First-principles data

LaAu3Sc4O12 in Im-3
functional: DFT-r2SCAN
⟨q_Bader⟩(La): 2.15 e
⟨q_Bader⟩(Au): 1.16 e
⟨q_Bader⟩(Sc): 2.12 e
⟨q_Bader⟩(O): -1.18 e

Mg4InGa2 in P1
functional: DFT-r2SCAN
average Bader volume of Mg: 8.0 Å³
average Bader volume of In: 42.4 Å³
average Bader volume of Ga: 36.4 Å³

Ta5Ru in C2/m
functional: DFT-r2SCAN
maximum ρλ over the transport axes: 13.0 ×10⁻¹⁶ Ω m²

chlorine (Cl) in Cmce, at 4 gigapascals
functional: HSE06+D3
a: 5.854 Å
b: 3.942 Å
c lattice constant: 7.878 Å
density ρ: 2.590 g/cc
nearest-neighbor distance averaged over all atoms: 1.969 Å
minimum first-shell distance around Cl: 1.969 Å
experimental value: Cl (Cmce): a = 6.24, b = 4.48, c = 8.26 Å (113 K, diffraction, on the paper's own axes); Cl2 (orthorhombic, Cmce) at ambient pressure: density 2.03 g/cm³

rock salt rubidium iodide in Fm-3m
functional: DFT-r2SCAN
G_Hill: 5.52 GPa
VRH-averaged elastic modulus E: 14.19 GPa
second-order elastic constant C11: 27.60 GPa
second-order elastic constant C12: 2.74 GPa
second-order elastic constant C44: 2.98 GPa
experimental value: shear modulus 5.02 GPa (rock salt, 300 K, Hill average of measured single-crystal constants, ultrasonic pulse), Young's modulus 13 GPa (polycrystal, 298 K), C11 25.6 GPa (single crystal, 298 K, adiabatic), C12 3.77 GPa (cubic, single crystal, 300 K), C44 2.9 GPa (rocksalt, low-temperature limit)

double perovskite Ba2ZnMoO6, CB electrons
functional: HSE06 with spin–orbit coupling
S (900 K, doping 1e+18 cm⁻³): -780 μV K⁻¹
S (900 K, doping 1e+19 cm⁻³): -581 μV K⁻¹
S (900 K, doping 1e+20 cm⁻³): -384 μV K⁻¹
S (900 K, doping 1e+21 cm⁻³): -191 μV K⁻¹

CaPt2O4 in P42/mmc
functional: DFT-r2SCAN
modulus of rigidity (G): 45.0 GPa
E-modulus: 116 GPa
ν: 0.29
density ρ: 8.89 g/cc
modulus of hydrostatic compression: 82.9 GPa
elastic anisotropy index Aᵁ: 1.7

Li2SrS2 in P-3m1, with the lattice vectors of Li2SrSe2
functional: evGW0@PBEsol
theoretical band gap Eg: 4.92 eV

Pmn21 AgCu2PS4(010) on Fm-3m CaTe(100)
functional: r2SCAN+rVV10
work of interfacial separation: 0.37 J m⁻²
shortest distance across the interface: 2.63 Å
interfacial dipole: 0.45 eV

strontium stannate (SrSnO3) in C2/m, with the lattice vectors of CaSnO3
functional: G0W0+BSE
refractive index n at 589 nm with electron-hole interaction: 1.933

MgHg5S6 in C222
functional: PET-MAD-S 1.6 (machine-learned potential)
frequency of the lowest Γ-point optical mode (negative values denote imaginary frequencies): 18.07 cm^-1

La2CoPt in Amm2
functional: DFT-r2SCAN
electronic DOS at the Fermi energy: 0.58 per eV per atom

CaOBr in C2/m, two-dimensional structure, 2-layer
functional: HSE06+D3
nearest-neighbor distance averaged over all atoms: 2.247 Å
thickness d from the bottommost to the topmost atom: 15.56 Å
mean layer spacing: 9.460 Å

BaCdSbCl in P4/nmm
functional: r2SCAN+rVV10
electron effective mass m*: 0.19 mₑ

Pr3OsO7 in Cmcm
functional: DFT-r2SCAN
remark: has imaginary modes
phonon ω_min (imaginary modes negative): -39 cm^-1
upper limit of the phonon spectrum: 772 cm^-1

chalcostibite-type copper antimony diselenide, Sb on the Se site, Wyck. 4c, x/a = 0.12, y/b = 0.25, z/c = 0.32
functional: r2SCAN+rVV10 with HSE06 band edges
unpaired electron number in the q = 0 state: 1
unpaired electron number in the q = -1 state: 0.00